Calculated properties

SrCa2WN4 (space group #31) (temp. 300 K) was studied in r2SCAN, where its frequency ω at which the normalized cumulative κ_L reaches 50% equals 49 cm⁻¹ and its frequency ω at which the normalized cumulative κ_L reaches 90% equals 143 cm⁻¹.
LiGeNO (space group #59) was studied in MACE-MPA-0+D3(BJ) (machine-learned potential), where its lowest Γ-point phonon frequency excluding acoustic modes (imaginary reported as negative) equals 173.4 cm⁻¹.
Within r2SCAN+U, Li2TiVO4 (space group #10) is found to have an electron DOS effective mass of 2.1 m_e, a N_C (300 K) of 7.7e+19 per cm³, an energy offset of the next same-spin conduction band of 0.63 eV, a hole mass of 4.1 m_e, a m*_DOS,h of 7.4 m_e and a 300 K effective density of valence-band states N_V of 5.1e+20 per cm³.
Within r2SCAN, Si4C3Ge (space group #25) (3 GPa) is found to have a largest Ge–ligand distance in the first coordination shell of 2.331 angstrom and a ΔV/V_0 of -1.716 %.
Mg3Zn4Al2 (space group C2/m) was studied in r2SCAN, where its L* (CIELAB colour) equals 92, its CIELAB a* equals -1, its CIELAB yellow-blue coordinate b* equals 1 and its chroma C* equals 2.
Within r2SCAN, SrLaAgGe (space group #216) is found to have a lanthanum 5d occupation number per atom of 2.2, a centroid of the occupied La 5d PDOS (E_F = 0) of -2.33 eV, a lanthanum 4f occupation number per atom of 0.2, a centroid of the occupied La 4f PDOS (E_F = 0) of -1.42 eV, a silver 4d occupation number per atom of 9.8 and a centroid of the occupied Ag 4d PDOS (E_F = 0) of -5.26 eV.
bismuth ferrite (space group #160) was studied in r2SCAN+U, where its slope of ln(magnetic moment) vs. ln(volume) equals 0.17 and its K equals 101 GPa. Experimentally, BiFeO3 (R3c) has a bulk modulus of 100 GPa (powder, synchrotron XRD in a diamond anvil cell at room temperature).
C14H12N4O5 (space group #2) was studied in r2SCAN+rVV10 shifted to the HSE06 gap, where its refractive index for 589 nm light polarised at an angle of 16° to the a-axis equals 1.55, its index of refraction at 589 nm for light polarized almost perpendicular to the ac-plane equals 2.33 and its n (λ = 589 nm, E at 25° to c) equals 3.15.
Within r2SCAN+rVV10, Na3TiCl7 (space group #8) is found to have an electron DOS effective mass of 7.0 m_e, a N_C (300 K) of 4.7e+20 per cm³, an energy separation to the next conduction band of 0.01 eV, a hole mass of 2.1 m_e, a m*_DOS,h of 6.7 m_e and a 300 K effective density of valence-band states N_V of 4.4e+20 per cm³.
Within PBEsol, Sc4CSe3 (space group #65) is found to have a compression modulus of 102 GPa.
Within r2SCAN + spin-orbit coupling, C22H22O4 (space group #2) is found to have a spin splitting ΔE_VB of 0.00 meV, a valence-band spin-splitting strength α_v of 0.00 eV Å, a spin splitting of the conduction band of 0.00 meV and a spin-splitting parameter α of the conduction band of 0.00 eV Å.
The (110) face of ZnBeSe2 (space group #33) (outermost layer Se, subsurface Be, from the bulk band edges) was studied in HSE06, where its surface EA equals 2.69 eV.
Ba2CaSbO5F (space group #107) was studied in HSE06, where its theoretical smallest valence-to-conduction band separation at the same k-point equals 5.00 eV.
silver orthotellurate (space group #148) was studied in SevenNet-0 (machine-learned potential) (remark: doubtful: it relaxed to a cell whose proportions differ from the given one's by over 8%; without LO-TO splitting), where its highest-frequency Γ mode without LO–TO splitting equals 525 cm⁻¹.
Within r2SCAN+U, Ra2U2O7 (space group #63) is found to have a calculated density of 8.51 g/cc and an energy relative to competing phases of 33 meV/atom.
Within r2SCAN, NaAuIn3Bi (space group #63) is found to have a mean atomic volume of 25.9 Å^3/atom.
ordered inverse spinel magnesium orthostannate (space group #91) was studied in r2SCAN, where its single-crystal elastic constant C11 equals 259 GPa, its single-crystal elastic constant C12 equals 68.5 GPa, its single-crystal elastic constant C13 equals 113 GPa, its single-crystal elastic constant C33 equals 216 GPa, its single-crystal elastic constant C44 equals 96.9 GPa and its single-crystal elastic constant C66 equals 51.7 GPa.
Mg4AgAl3 (space group #123) was studied in PET-MAD-S 1.6 (machine-learned potential), where its compression modulus equals 57 GPa.
The (101) face of YAg8 (space group #139) (slab thickness = 7.6 Å) was studied in r2SCAN+SOC (remark: doubtful), where its average DOS within approximately ±0.2 eV of the Fermi level equals 0.489 states/eV per atom.
Within r2SCAN, Y3Zn7Ga4 (space group #12) is found to have a single-crystal elastic constant C11 of 181 GPa, a single-crystal elastic constant C12 of 47.1 GPa, a single-crystal elastic constant C13 of 25.5 GPa, a single-crystal elastic constant C22 of 172 GPa, a single-crystal elastic constant C23 of 58.1 GPa and a single-crystal elastic constant C33 of 162 GPa.
PtSbS (space group #29) was studied in r2SCAN, where its platinum 5d occupation number per atom equals 8.8, its centroid of the occupied Pt 5d PDOS (E_F = 0) equals -3.92 eV, its antimony 5s occupation number per atom equals 1.7, its centroid of the occupied Sb 5s PDOS (E_F = 0) equals -9.80 eV, its antimony 5p occupation number per atom equals 2.9 and its centroid of the occupied Sb 5p PDOS (E_F = 0) equals -4.41 eV.
Within PET-OMAD-S (machine-learned potential), Ga2AlAs3 (space group I-4m2) (-1% biaxial strain in the (001) plane) is found to have a strain energy of 1.410 meV/atom and an average in-plane stress (tensile positive) of -1.003 GPa.
P vacancy in KSi2P3 (space group C2/c) (site 8f at 0.15 0.32 0.82) was studied in r2SCAN with HSE06 band edges, where its emission FWHM at 300 K for electron capture in charge state +1 equals 0.33 eV.
V12PtGa3 (space group #47) was studied in r2SCAN, where its magnetic moment equals 0.00 μB/atom.